DFT results

compound & symmetry & system & functional & remark & result & lab value \\
\hline
trigonal Na2Zr(PO4)2 & P-3, no. 147 & - & DFT (r2SCAN) & - & atomic volume 14 A^3/atom & - \\
hexagonal lanthanum(III) chloride & P6_3/m, no. 176 & (0001)-plane biaxial strain: -3% & DFT (PBEsol) & - & wavenumber of the lowest-lying optical phonon at the Brillouin zone centre (negative if imaginary) 83.14 cm⁻¹; directionally averaged lattice thermal conductivity κL at room temperature 2.777 W m⁻¹ K⁻¹; phonon thermal conductivity perpendicular to the c-axis at room temperature 2.250 W m⁻¹ K⁻¹; c-axis phonon thermal conductivity κph at room temperature 3.830 W m⁻¹ K⁻¹; κl,avg (300 K, no isotope scattering) 2.801 W m⁻¹ K⁻¹ & - \\
CsCl-type LuPd & Pm-3m, no. 221 & wavelength: 633, thickness: 10 & DFT (PBEsol) & - & lowest of the three principal plasma energies 6.97 eV; reflectivity at 633 nm 69 %; −ε1/ε2 at 633 nm 1.38; L* value 75; a* 14; colour coordinate b* 19 & - \\
tetragonal Y2Pd2In & P4/mbm, no. 127 & - & DFT (r2SCAN) & - & shear modulus 36 GPa; modulus of elasticity 94 GPa & - \\
rhombohedral LaIn(BO3)2 & R-3, no. 148 & - & r2SCAN+U & - & atomic volume 12 A^3/atom & - \\
BaHSBr & P63mc & - & r2SCAN+rVV10 & - & E_f -1.6 eV/atom & - \\
rhombohedral YCdSn3P5 & R3m, no. 160 & - & DFT (r2SCAN) & - & calculated density 5.51 g cm⁻³; energy above the lowest-energy combination of other phases 152 meV/atom; cohesive energy 3.49 eV/atom; DOS at EF 0.16 per eV per atom & - \\
trigonal BeZnS2 & P3m1, no. 156 & under uniaxial strain of -2% in the [0001] direction & DFT (LDA) & - & atomic volume 16 A^3/atom & - \\
triclinic PdBrCl & P-1, no. 2 & - & hybrid DFT (HSE06) & - & computed band gap Eg 1.9 eV & - \\
trigonal MgCdZnTe3 & P3m1, no. 156 & - & DFT (PBEsol) & - & wavenumber of the lowest-lying optical phonon at the Brillouin zone centre (negative if imaginary) 29.11 cm⁻¹ & - \\
ThSnI6 & P-31c & - & r2SCAN+rVV10 & - & calculated density 5.15 g cm⁻³; energy above the lowest-energy combination of other phases 1 meV/atom; cohesive energy 3.39 eV/atom & - \\
hexagonal WMoS4 & P-6m2, no. 187 & at 0.5 GPa & PBE+D3(BJ) & - & computed minimum direct band gap 1.557 eV & Mo0.5W0.5S2 (alloy, 2H, P63/mmc) at ambient pressure: smallest direct gap = 1.94 eV (80 K, reflectance spectroscopy) \\
gray tin (tin) & - & (001) biaxial strain, ε∥ = +3%, ε⊥ = 0 & PBE+SOC & - & electronic DOS in a window of about ±0.2 eV centered on the Fermi energy 0.094 states/eV per atom & - \\
zinc-blende ZnS & F-43m & - & optB88-vdW & - & atomic volume 20 A^3/atom & volume = 19.09 Å³/atom (diffraction) \\
triclinic NOBrF6 & P1, no. 1 & - & r2SCAN+D4 & - & magnetic moment per atom 0.0 μB per atom & - \\
orthorhombic TiOF (titanium(III) oxyfluoride) & Cmmm, no. 65 & - & r2SCAN+rVV10 & - & magnetic moment per atom 0.0 μB per atom & - \\
orthorhombic Ba3ZrSn2O9 & Pmm2, no. 25 & lattice fixed to that of Ba3ZrTi2O9 & vdW-DF2 & - & electron effective mass 0.27 m_0 & - \\
tetragonal VCoGa8 & P4/mmm, no. 123 & - & DFT (r2SCAN) & - & maximum local magnetic moment 1.68 Bohr magnetons; volume magnetization μ0M 0.00 T; magnitude of the spin polarisation of the Fermi-level density of states 0.0 %; E(lowest non-FM order) − E(FM) -54 meV per magnetic atom & - \\
trigonal Pb2Bi2Te5 & P-3m1, no. 164 & - & r2SCAN, with a core hole & - & mean Te 3d5/2 core-level binding energy from core-hole calculations 572.59 eV; span of 3d5/2 XPS binding energies over all tellurium sites 0.89 eV & - \\
trigonal AlBNP & P3m1, no. 156 & under uniaxial strain of +1% in the [11-20] direction & DFT (PBEsol) & - & Poisson's ratio (Hill) 0.221; longitudinal acoustic velocity (polycrystalline average) 10.33 km s⁻¹; vt (polycrystal) 6.185 km s⁻¹; Debye temperature ΘD from the average sound velocity 902.7 K & - \\
Heusler LuNi2Sn & Fm-3m, no. 225 & - & AM05 & - & electronic DOS in a window of about ±0.2 eV centered on the Fermi energy 0.655 states/eV per atom; Fermi-surface average of vF 3.811 10⁵ m/s & - \\
GeSi3C3Sn & P3m1 & neutral Si vacancy (next to 4 C), 32-atom cell, from the pure elements & DFT (LDA) & doubtful & formation energy E_f 4.5 eV & - \\
hexagonal Ti2CS & P6_3/mmc, no. 194 & at 10 GPa & DFT (LDA) & - & atomic volume 11 A^3/atom & Ti2CS (P63/mmc) at ambient pressure: volume = 12.49 Å³/atom (diffraction) \\
chalcopyrite Ga2AsP & I-42d, no. 122 & - & DFT (r2SCAN) & - & calculated density 4.75 g cm⁻³; energy above the lowest-energy combination of other phases 3 meV/atom; cohesive energy 3.47 eV/atom & - \\
orthorhombic MoRhAs & Pnma, no. 62 & - & DFT (r2SCAN) & - & calculated density 10.30 g cm⁻³; energy above the lowest-energy combination of other phases 108 meV/atom; cohesive energy 4.92 eV/atom; DOS at EF 0.40 per eV per atom & - \\
orthorhombic YB3O6 (yttrium metaborate) & Ibam, no. 72 & - & DFT (r2SCAN) & - & atomic volume 10 A^3/atom & - \\
K2CoMnS4 & F222 & - & DFT (r2SCAN) & - & E_f -1.0 eV/atom & - \\
W2ReSi2 & I4/mmm & - & DFT (r2SCAN) & - & calculated density 14.36 g cm⁻³; cohesive energy 6.70 eV/atom; DOS at EF 0.515 per eV per atom & - \\
Cs2AuF & Pmmm & - & r2SCAN+rVV10 & - & E_f -1.6 eV/atom & - \\
monoclinic W2MoS6 & Cm, no. 8 & 2D sheet, layer count 2 & SevenNet-l3i5+D3(BJ) (machine-learned potential) & - & energy of cleavage 0.6 J m-2 & - \\
Ni4Al4SnSi & P3m1 & - & DFT (PBE) & - & E_f -0.5 eV/atom & - \\
MnNbBr6 & C2 & - & r2SCAN+U+rVV10 & - & E_f -1.1 eV/atom & - \\